Simulation summary

* C14H10N2 in P21/c, no. 14: r2SCAN+rVV10 E_above_hull 171 meV atom⁻¹, cohesive energy 5.41 eV atom⁻¹, density 1.48 g/cm^3
* barium hexafluorophosphate in P1, no. 1: r2SCAN+rVV10 E_above_hull 0.0 meV atom⁻¹, cohesive energy 4.51 eV atom⁻¹, density 3.58 g/cm^3
* CuSn(BO3)2 in P-1: r2SCAN+U E_above_hull 42 meV atom⁻¹, density 5.16 g/cm^3, formation enthalpy with spin-orbit coupling -2.073 eV atom⁻¹
* barium cerium(IV) phosphate in C2, no. 5: r2SCAN meta-GGA E_above_hull 23 meV atom⁻¹, cohesive energy 6.01 eV atom⁻¹, density 4.55 g/cm^3
* CoV3O8 in P1: r2SCAN+U E_above_hull 47 meV atom⁻¹, density 4.08 g/cm^3
* Cs6InAs3 in P21/m, no. 11: r2SCAN+rVV10 E_above_hull 0.0 meV atom⁻¹, cohesive energy 2.26 eV atom⁻¹, density 4.84 g/cm^3
* CoGa2Br6Cl2 in C2/m, no. 12: r2SCAN+U+rVV10 E_above_hull 7 meV atom⁻¹, density 3.89 g/cm^3
* NaIO2F2 in Cmcm: r2SCAN meta-GGA E_above_hull 0.0 meV atom⁻¹, cohesive energy 3.13 eV atom⁻¹, density 3.92 g/cm^3, formation enthalpy with spin-orbit coupling -1.495 eV atom⁻¹; vs measured: formation enthalpy = -848.7 kJ/mol, or -1.466 eV/atom (298 K, solution calorimetry)
* Na5InCl8 in Cmmm: r2SCAN+rVV10 E_above_hull 3 meV atom⁻¹, cohesive energy 3.29 eV atom⁻¹, density 2.50 g/cm^3
* SrLu2Se4 in Pnma, no. 62: r2SCAN+rVV10 E_above_hull 0.0 meV atom⁻¹, cohesive energy 5.35 eV atom⁻¹, density 6.80 g/cm^3; vs measured: density = 6.74 g/cm³ (CaFe2O4 type, X-ray density)
* Ra4LaIr3O12 in C2/m, no. 12: r2SCAN meta-GGA E_above_hull 0.0 meV atom⁻¹, cohesive energy 5.41 eV atom⁻¹, density 9.50 g/cm^3, formation enthalpy with spin-orbit coupling -2.160 eV atom⁻¹
* CaMgCl4 in P2/m, no. 10: r2SCAN+rVV10 E_above_hull 40 meV atom⁻¹, cohesive energy 4.03 eV atom⁻¹, density 2.30 g/cm^3